r2SCAN gives monoclinic BaCuGaP<sub>2</sub> [C2/m, no. 12] an energy above hull of 45 meV/atom, a cohesive energy of 3.81 eV/atom and a density of 4.96 g/cm³. r2SCAN gives HfTiMoNi [F-43m] a states at the Fermi level of 0.47 per eV per atom. r2SCAN predicts that Ga in place of Ge at the interface of NiGe(010) on Ge(001) (1.55×10¹⁴ per cm²) (remark: the Fermi level reaches a band edge; an idealized interface; this method failed its lab check) has an electron barrier of 0.36 eV and a hole barrier of 0.00 eV. r2SCAN gives monoclinic ZrSnSi [C2/c, no. 15] a formation energy of -0.36 eV per atom. r2SCAN predicts that orthorhombic NaCdVO<sub>4</sub> [Cmcm, no. 63] has a hole mass (along a) of 2.8 m_e, a hole mass (along c) of 3.1 m_e and a hole mass (along b) of 3.4 m_e. r2SCAN gives hexagonal Y<sub>4</sub>GaC<sub>2</sub>S [P-6m2, no. 187] a field gradient Vzz (Ga) of -17.3 ×10²¹ V/m², a field gradient's asymmetry (Ga) of 0.00, a quadrupole coupling size (Ga) of 71.5 MHz, a highest NQR line (Ga) of 35.7 MHz, a field gradient Vzz (C) of 0.43 ×10²¹ V/m² and a field gradient's asymmetry (C) of 0.00. r2SCAN+U predicts that the (1-11) facet of triclinic MnSnF<sub>4</sub> [P-1, no. 2] has a surface energy of 0.30 J/m². r2SCAN with HSE06 band edges gives Al on Zr's site in Hf7ZrO16 [P-1] (in the growth that favours it most) a formation energy with Fermi level in mid gap of 0.97 eV. HSE06 gives tetragonal Al<sub>2</sub>CTe [I-42d, no. 122] a formation energy of -0.25 eV per atom. GLLB-SC gives hexagonal cadmium telluride (+1.6% (10-10) biaxial strain) a calculated smallest direct gap of 1.187 eV. As measured, CdTe (P63mc) has a band gap of 1.47 eV (film, UV-Vis absorption). MACE-MPA-0 (machine-learned potential) predicts that Cs2IrBr5 [P4/mmm] has a bulk modulus of 8 GPa. r2SCAN gives the Ca 2p core level of CaSnO3 [Pnma] (reference: calcium, in space group 225) a binding energy from the valence band top of 343.71 eV, a binding energy shift of -2.49 eV, an initial state part of the shift of -5.09 eV and a screening part of the shift of 2.60 eV. r2SCAN gives monoclinic Sc<sub>5</sub>Fe [C2/m, no. 12] an elastic constant (C46) of -2.2 GPa. HSE06 gives cubic BaSrHfSnO<sub>6</sub> [F-43m, no. 216] a calculated least direct gap of 5.92 eV and a calculated band gap with spin-orbit coupling of 5.92 eV. r2SCAN+rVV10 gives tetragonal BaSnP [P4/nmm, no. 129] an interband ε2 (0.5 eV) of 1.4, an interband ε2 (0.75 eV) of 1.5, an interband ε2 (1 eV) of 2.4, an interband ε2 (1.25 eV) of 9.3, an interband ε2 (1.5 eV) of 8.4 and an interband ε2 (2 eV) of 11. r2SCAN gives monoclinic Ag<sub>2</sub>ZnIn<sub>2</sub>S<sub>5</sub> [Cm, no. 8] a volume of 23.5 Å³ per atom. r2SCAN predicts that monoclinic Sr<sub>4</sub>GeN<sub>4</sub> [P2<sub>1</sub>/c, no. 14] has a rms displacement at 298 K (Sr, a) of 0.096 Å, a rms displacement at 298 K (Sr, b) of 0.090 Å, a rms displacement at 298 K (Sr, c) of 0.095 Å, a rms displacement at 298 K (Ge, a) of 0.069 Å, a rms displacement at 298 K (Ge, b) of 0.076 Å and a rms displacement at 298 K (Ge, c) of 0.076 Å. PBEsol gives the (110) facet of chalcopyrite InGaSb<sub>2</sub> (8.9 Å thin film) a surface energy of 0.49 J/m². r2SCAN with HSE06 band edges gives a N dopant on an O site in tetragonal gallium monoxide [P4<sub>1</sub>2<sub>1</sub>2, no. 92] (remark: further charges may be stable) a transition level above valence band (0/-1) of 1.67 eV and a transition level below conduction band (0/-1) of 3.19 eV. PET-OMat-S+D3(BJ) (machine-learned potential) gives cubic KCaCoH<sub>6</sub> [F-43m, no. 216] a lowest optical phonon at the zone centre (negative if imaginary) of 152.4 cm⁻¹. r2SCAN gives Sc4Au2O [I4/mmm] a field gradient Vzz (O) of 2.41 ×10²¹ V/m², a field gradient's asymmetry (O) of 0.00, a quadrupole coupling size (O) of 1.49 MHz and a highest NQR line (O) of 0.447 MHz. r2SCAN gives the (101) facet of tetragonal Ba<sub>2</sub>MoO<sub>5</sub> [I4cm, no. 108] a surface energy of 0.41 J/m². learned potential, on a structure that it relaxed and DFT didn't gives the (100) facet of spinel Ni<sub>2</sub>CoO<sub>4</sub> [Fd-3m, no. 227] (slab: large) an adsorption energy of H by a learned potential, on a structure that it relaxed and DFT didn't of -1.52 eV, an adsorption energy of S by a learned potential, on a structure that it relaxed and DFT didn't of -0.14 eV and an adsorption energy of H less that of S by a learned potential, on a structure that it relaxed and DFT didn't of -1.38 eV. r2SCAN predicts that Mg3WN4 [Pmn21] has a shear modulus of 62 GPa and a Young's modulus of 160 GPa. r2SCAN+rVV10 with HSE06 band edges gives Tb on W's site in WOBr4 [I4] (in equilibrium with the phases into which the crystal would decompose) (remark: further charges may be stable) a formation energy with Fermi level at valence band top (charge 0) of 5.00 eV, a formation energy with Fermi level at valence band top (charge -1) of 5.22 eV, a formation energy with Fermi level at valence band top (charge -2) of 6.66 eV and a formation energy with Fermi level at valence band top (charge -3) of 8.41 eV. r2SCAN gives Sc7Ge2Te2 [Imm2] a mean Bader charge (Sc) of 1.22 e, a mean Bader charge (Ge) of -2.55 e and a mean Bader charge (Te) of -1.73 e. r2SCAN predicts that tetragonal Ti<sub>3</sub>Au<sub>5</sub> [P4/mmm, no. 123] has a magnetic moment of 0.30 μB per atom. r2SCAN+U gives rhombohedral K<sub>4</sub>VF<sub>6</sub> [R-3c, no. 167] an electron density of states mass of 0.59 m_e, an effective density of conduction states at 300 K of 1.1e+19 per cm³, a distance to the next conduction band of its spin of 1.58 eV, a hole density of states mass of 42 m_e, an effective density of valence states at 300 K of 6.7e+21 per cm³ and a distance to the next valence band of its spin of 0.00 eV. HSE06 predicts that Cd2MnO3 [P63mc] (remark: not the ground state) has a formation energy of -1.29 eV per atom. r2SCAN gives rhombohedral Cs<sub>2</sub>NpTa<sub>3</sub>O<sub>12</sub> [R-3m, no. 166] a formation energy of -2.90 eV per atom. r2SCAN + SOC gives free carriers (electrons) in cubic cesium hexachlorotitanate [Fm-3m, no. 225] a Seebeck coefficient at 300 K (doping 1e+18 per cm³) of -737 μV/K, a Seebeck coefficient at 300 K (doping 1e+19 per cm³) of -539 μV/K, a Seebeck coefficient at 300 K (doping 1e+20 per cm³) of -341 μV/K and a Seebeck coefficient at 300 K (doping 1e+21 per cm³) of -148 μV/K. SCAN gives wurtzite BeO [P63mc] (+0.75% biaxial strain in the (11-20) plane) a calculated band gap of 8.47 eV. Experiment gives unstrained BeO (P63mc) a band gap of 10.6 eV.